Simulation summary

crystal  symmetry  system  method  remark  result  experiment
Au4 In3 Sr2  Cmce, #64  -  r2SCAN  -  interband ε2 (3 eV) 5.2; interband ε2 (5 eV) 4.5  -
orthorhombic SiAs<sub>2</sub>  Pbam, #55  isolated sheet, 2 layers thick  rVV10  -  cleavage energy 0.43 J/m²  -
Ba2 H6 Mg1  Fm-3m, #225  -  r2SCAN+D3(BJ)  without LO-TO splitting  highest zone-center phonon frequency 1272 cm⁻¹  -
Fe2 O5 Sr3  Immm, #71  (101) surface plane, half a plane of Sr termination above Sr and O, from the bulk band edges  HSE06  -  surface ionization energy 2.43 eV  -
Nb14VRu  P4/mmm  -  r2SCAN  -  nearest neighbours (Nb–Ru) 2.80 Å; nearest neighbours (Nb–Nb) 2.81 Å; nearest neighbours (Nb–V) 2.82 Å  -
Rh2 S5 Zr1  P-1, #2  -  r2SCAN+rVV10  -  volume 18.5 Å³ per atom  -
Ba3PdAg  Cmcm  -  r2SCAN  -  states at the Fermi level per eV per atom of its element (Ba 5d) 0.75; states at the Fermi level per eV per atom of its element (Pd 4d) 0.038; states at the Fermi level per eV per atom of its element (Ag 4d) 0.015  -
La1 Sb2 Se6 Y1  P2<sub>1</sub>/c, #14  -  r2SCAN  -  volume 27.9 Å³ per atom  -
Al2 Ga1 Sc9  P4/mmm, #123  -  r2SCAN  -  log moment slope with log volume 0.61; hydrostatic bulk modulus 65.5 GPa  -
α-As<sub>2</sub>Se<sub>3</sub>  -  arsenic self-interstitial, growth conditions most conducive to defect formation  r2SCAN+rVV10 with HSE06 band edges  further charges may be stable  formation energy with Fermi level at valence band top (charge +3) -0.07 eV; formation energy with Fermi level at valence band top (charge +2) 0.29 eV; formation energy with Fermi level at valence band top (charge +1) 0.79 eV  -
cubic SrGeO<sub>3</sub>  -  -  r2SCAN with spin–orbit coupling  The undoped crystal's own electrons and holes change the coefficient by 10 μV/K or more up to 10¹⁹ per cm³ at 900 K, and the second set's often at heavier doping and lower temperature too. Those values hang on the gap, and on giving electrons and holes the same relaxation time. r2SCAN usually makes a gap too narrow. HSE06 gives these bands a gap of 2.01 eV  undoped Seebeck coefficient with scattering by density of states (600 K) -742 μV/K; undoped Seebeck coefficient with scattering by density of states (900 K) -477 μV/K  -
amorphous Si60H21N19 at 2.312 g/cm³  -  -  r2SCAN+rVV10  a learned potential made the glass; this method failed its lab check; its conductivities tend to be low  Allen-Feldman thermal conductivity at 300 K 0.662 W/(m K); thermal diffusivity at 300 K 0.364 mm²/s  -
Ti2Co3Ir2Pt  C2/m  -  LDA (VWN)  doubtful: it includes the strain energy of another functional's geometry  energy of mixing from Ti2Co3Ir3 and Ti2Co3Pt3 in the R-3m structure -12.13 meV/atom  -
a-Ga<sub>8</sub>Si<sub>29</sub>Te<sub>63</sub>  -  -  r2SCAN+rVV10  a learned potential made the glass  density 4.466 g/cm³; Young's modulus 19.481 GPa; mean coordination 2.823; mean bond length 2.552 Å; formation energy -0.042 eV/atom  -
SrGe2  P-3m1  -  linear response in r2SCAN  -  electron-phonon coupling λ 0.15  -
Ga2 La4 O9  P2<sub>1</sub>/c, #14  -  r2SCAN  -  rms displacement at 298 K (O, a) 0.097 Å; rms displacement at 298 K (O, b) 0.093 Å; rms displacement at 298 K (O, c) 0.102 Å  -
Ag3 Bi4 O12  Im-3, #204  -  r2SCAN  -  mean Bader basin volume (Ag) 14.6 Å³; mean Bader basin volume (Bi) 15.6 Å³; mean Bader basin volume (O) 13.9 Å³  -
GaBP2  R3m  +3% biaxial strain in the (0001) plane  r2SCAN  -  lowest optical phonon at the zone centre (negative if imaginary) 133.4 cm⁻¹; mean lattice thermal conductivity at 300 K 26.75 W/(m K); lattice thermal conductivity across the c axis at 300 K 25.20 W/(m K); lattice thermal conductivity along the c axis at 300 K 29.84 W/(m K); mean lattice thermal conductivity at 300 K with a single isotope of each element 28.11 W/(m K)  -
Cd1 Mg1 P4 Sn2  I-4, #82  -  r2SCAN+rVV10  -  net magnetic moment 0.00 μB per atom  -
GaSb-I  -  gallium-site vacancy  HSE06  -  net spin moment (charge -2) 1 μB; net spin moment (charge -3) 0 μB  -
Cu5 Sn1  R32, #155  -  LDA  doubtful: it includes the strain energy of another functional's geometry  formation energy 0.03 eV per atom  -
B20 RhSi  -  -  r2SCAN  metallic, and in good metals electrons carry most of the heat  bulk over shear modulus 2.58; longitudinal sound speed 6.63 km/s; transverse sound speed 3.35 km/s; mean sound speed 3.76 km/s; Debye temperature 478 K; minimum lattice thermal conductivity 1.4 W/(m K)  -
bilayer with WTe<sub>2</sub> on top of BiITe  -  -  r2SCAN+rVV10  unreliable, as it has next to no gap  binding energy 14.2 meV/Å²; spacing 3.77 Å; interface dipole -0.0531 eV  -
K4 Li1 O8 Rh3  R-3m, #166  -  r2SCAN  -  field gradient Vzz (Li) 0.142 ×10²¹ V/m²; field gradient's asymmetry (Li) 0.07; quadrupole coupling size (Li) 0.137 MHz; highest NQR line (Li) 0.069 MHz; field gradient Vzz (Rh) -4.13 ×10²¹ V/m²; field gradient's asymmetry (Rh) 0.84  -
Al5 Ba5 Si1  P-6m2, #187  -  r2SCAN  -  shear modulus 18.7 GPa; Young's modulus 47.2 GPa; Poisson ratio 0.26; density 4.09 g/cm³; hydrostatic bulk modulus 32.6 GPa; universal anisotropy index 0.05  -
K3AgNp2S6  C2/m  -  r2SCAN+rVV10  -  energy above hull 29 meV/atom; cohesive energy 4.42 eV/atom; density 4.84 g/cm³  -
C1 Ta3 Ti1  P2/m, #10  -  r2SCAN  -  volume 15.4 Å³ per atom  -
MoO2Br2  Cc  -  r2SCAN and r2SCAN+rVV10  signs depend on the cell's orientation  Pockels coefficient (r21) -0.15 pm/V; Pockels coefficient (r11) 0.10 pm/V; Pockels coefficient (r51) 0.06 pm/V; Pockels coefficient (r62) 0.05 pm/V  -
Ag1 Al4 Ca2 Ga3  P-4m2, #115  -  r2SCAN  -  mean interband ε2 from 800 to 2500 nm 26  -
SrTiN2  P4/nmm  share: 14  PBE0 with 14% exact exchange  -  band gap by PBE0 with 14% exact exchange 1.78 eV  band gap = 1.63 eV (polycrystal, optical absorption edge)
MgIn2S4  Fd-3m  electrons  HSE06 with spin–orbit coupling  -  Seebeck coefficient at 300 K (doping 1e+18 per cm³) -467 μV/K; Seebeck coefficient at 300 K (doping 1e+19 per cm³) -273 μV/K; Seebeck coefficient at 300 K (doping 1e+20 per cm³) -105 μV/K; Seebeck coefficient at 300 K (doping 1e+21 per cm³) -28 μV/K  -
Na2 O4 Rb1 V1  I-42m, #121  -  r2SCAN  -  volume 15.6 Å³ per atom  -